First-principles data

| Formula | Space group | System | Method | Remark | Result | measured |
|---|---|---|---|---|---|---|
| LaMg$_5$ | P6/mmm | - | r2SCAN | - | dip position in the reflection spectrum 460 nm; reflectivity at the dip wavelength 58 % | - |
| Mg$_4$Ag$_2$In$_5$ | P2/m | - | r2SCAN | - | elastic shear modulus 23.0 GPa; Young modulus 60.3 GPa; Poisson ratio 0.31; ρ 6.13 g/cc; incompressibility K 53.3 GPa; Ranganathan–Ostoja-Starzewski anisotropy index 0.16 | - |
| BaCu$_2$SiTe$_4$ | I222 | holes | r2SCAN + spin-orbit coupling | The undoped crystal's own electrons and holes change the coefficient by 10 μV/K or more up to 10¹⁹ per cm³ at 300 K, up to 10¹⁹ at 600 K and up to 10²⁰ at 900 K, and the second set's often at heavier doping and lower temperature too. Those values, of which some even have their sign reversed, hang on the gap, and on giving electrons and holes the same relaxation time. r2SCAN usually makes a gap too narrow. HSE06 gives these bands a gap of 0.59 eV | absolute Seebeck coefficient S(T = 300 K) at doping level N = 1e+18 cm⁻³ 71 uV/K; absolute Seebeck coefficient S(T = 300 K) at doping level N = 1e+19 cm⁻³ 200 uV/K; absolute Seebeck coefficient S(T = 300 K) at doping level N = 1e+20 cm⁻³ 71 uV/K | - |
| LaAu2ZnGa2 | P-3m1 | - | r2SCAN | - | CIELAB lightness 77; a* 2; CIE b* 2; chroma (C*$_{ab}$) 3 | - |
| orthorhombic SrSnO$_3$ | Pnma | 300 K | r2SCAN | - | phonon thermal conductivity along the a axis 4.9 W/m·K; b-direction phonon thermal conductivity k$_{ph}$ 5.0 W/m·K; phonon thermal conductivity parallel to c 4.8 W/m·K | thermal conductivity = 4.5 W/(m K) (polycrystal, 295 K) |
| Ga$_4$Al$_4$TeSe$_7$ | P3m1 | neutral selenium vacancy (V$_\text{Se}$) (site 7 of 7), 48-atom supercell | B3LYP | - | theoretical widest DOS gap near the Fermi level E$_F$ 1.242 eV; theoretical energy gap between occupied and unoccupied states 1.242 eV | - |
| SrCaZr$_2$N$_4$ | P4mm | lattice fixed to that of SrCaTi$_2$N$_4$ | PBEsol | - | lowest q = 0 optical phonon frequency ν$_{opt}$ (minus sign if imaginary) -64.96 cm⁻¹ | - |
| Pb3HgSTe3 | R3m | - | LDA | - | average volume per atom 28.6 Å³/atom | - |
| ordered Hf$_{0.5}$Ti$_{0.5}$O$_2$ | P2/c | oxygen vacancy (V$_\text{O}$), 4g position, fractional coordinates 0.24, 0.08, 0.59, growth environment where the defect forms most readily | r2SCAN with HSE06 band edges | further charges may be stable | E$_{form}$ at the VBM (q = +2) -5.61 eV; E$_{form}$ at the VBM (q = +1) -1.88 eV; E$_{form}$ at the VBM (q = 0) 2.16 eV | - |
| Rb$_5$YO$_4$ | Pmmn | - | r2SCAN+rVV10 | - | EFG tensor eigenvalue V$_{zz}$ for Y 5.23 ×10²¹ V/m²; electric field gradient asymmetry η at the yttrium nucleus 0.37 | - |
| amorphous Sb35Te37Se28 | - | - | r2SCAN+rVV10 | a learned potential made the glass | mass density 5.610 g/cc; Young modulus 21.837 GPa; mean coordination number (MCN) 2.592; mean bond distance 2.786 Å; formation energy -0.075 eV atom⁻¹ | - |
| LiZr$_2$Rh$_2$CuSn$_2$ | R3m | temperature: 300 | Boltzmann equation in PET-MAD, on a structure that the potential relaxed and DFT didn't | - | off-diagonal share of the lattice thermal conductivity at room temperature in an MLIP-based BTE calculation 14.06 %; relative contribution of four-phonon processes to the scattering of heat-carrying modes at room temperature, from the Boltzmann transport equation with a machine-learned potential 16.6 %; MFP below which phonons contribute 50% of κ$_{lat}$ at room temperature (ML potential, BTE) 13.9 nm; a-axis lattice thermal conductivity at room temperature (BTE, machine-learned potential) 2.12 W/m·K; lattice thermal conductivity κ$_b$ at room temperature from BTE calculations with an ML potential 2.12 W/m·K; c-axis lattice thermal conductivity at room temperature from the Boltzmann transport equation with a machine-learned potential 2.03 W/m·K | - |
| SrMg$_2$Ag$_4$ | I4/mmm | - | r2SCAN | - | ρ 6.33 g/cc; energy relative to the most stable decomposition products 17 meV atom⁻¹; cohesive energy (E$_{coh}$) 2.61 eV atom⁻¹; N(E$_F$) 0.38 per eV per atom | - |
| Sc$_2$Te$_3$ | R$\bar{3}$c | - | r2SCAN+rVV10 | - | formation energy from the elements -1.41 eV atom⁻¹ | - |
| MgGe(SO$_4$)$_3$ | R3c | - | r2SCAN | without LO-TO splitting | top zone-centre optical mode 1384 cm⁻¹ | - |
| CsGeBrF$_2$ | P2$_1$/m | - | r2SCAN+rVV10 | - | ⟨V$_{Bader}$⟩(Cs) 37.6 Å³; ⟨V$_{Bader}$⟩(Ge) 20.9 Å³; ⟨V$_{Bader}$⟩(Br) 38.1 Å³; ⟨V$_{Bader}$⟩(F) 17.4 Å³ | - |